{"formula": "CoMnO3", "sg": "#148", "case": "double counting: following, kelvin: 600", "xc": "PBEsol+DMFT at 600 K", "magnetic ions' share of the states at the poorer edge of the gap by DMFT, taken as 0 if there is no gap or a wide band sets it [%]": 15}
{"formula": "HAsO3", "sg": "Cm", "xc": "r2SCAN", "formation energy [eV/atom]": -1.13}
{"formula": "AgBr6FeTl2", "sg": "#87", "xc": "r²SCAN+rVV10", "volume [Å³/atom]": 28.6}
{"formula": "alpha-GeTe", "sg": "#160", "case": "under biaxial strain of +2% in the (11-20) plane", "xc": "CHGNet 0.3.0 (machine-learned potential)", "remark": "doubtful", "energy relative to the unstrained cell [meV/atom]": 1.286, "mean in-plane stress, positive in tension [GPa]": 0.398}
{"formula": "Mn2O6SmTb", "sg": "#11", "xc": "r²SCAN+U+rVV10", "remark": "4f levels left out", "theoretical least direct gap [eV]": 0.38}
{"formula": "3R graphite (C)", "case": "2D sheet, 4-layer", "xc": "LDA", "cleavage energy [J/m2]": 0.12}
{"formula": "Ag3AsCa3P2", "sg": "#174", "xc": "PBEsol", "lowest optical phonon at the zone centre (negative if imaginary) [cm⁻¹]": 82.65}
{"formula": "CsCl-type LiAg", "sg": "Pm-3m", "xc": "LDA", "remark": "doubtful", "mean Fermi velocity [10⁵ m/s]": 8.627}
{"formula": "CHfNTi", "sg": "#156", "xc": "r²SCAN+D3(BJ)-ATM", "volume [Å³/atom]": 11.3}
{"formula": "α-Li2O", "case": "at p = 2 GPa", "xc": "SCAN", "volume [Å³/atom]": 8.0, "experiment": "Li2O (Fm-3m) at ambient pressure: volume 8.26 Å³/atom (diffraction)"}
{"formula": "tetragonal BaO2", "case": "under biaxial strain of +2.4% in the (001) plane", "xc": "SevenNet-0 (machine-learned potential)", "lowest optical phonon at the zone centre (negative if imaginary) [cm⁻¹]": 121.1}
{"formula": "F7KKrTe", "sg": "#63", "xc": "r2SCAN", "density [g/cm³]": 3.12, "cohesive energy [eV/atom]": 3.04}
{"formula": "O12Sc5Y3", "sg": "#6", "xc": "r2SCAN", "volume [Å³/atom]": 12.0}
{"formula": "HfZrO4", "sg": "I-4m2", "xc": "r2SCAN", "density [g/cm³]": 6.51, "cohesive energy [eV/atom]": 7.63}
{"formula": "alpha-Zr", "sg": "P63/mmc", "xc": "r2SCAN", "volume [Å³/atom]": 23.5, "experiment": "volume 23.28 Å³/atom (diffraction)"}
{"formula": "Ag3Mg2TaO6", "sg": "C2/m", "xc": "the study of doping limits (r²SCAN, against HSE06's band edges)", "p-type doping limit above the valence-band top [eV]": 0.27, "n-type doping limit below the conduction-band bottom [eV]": 0.79}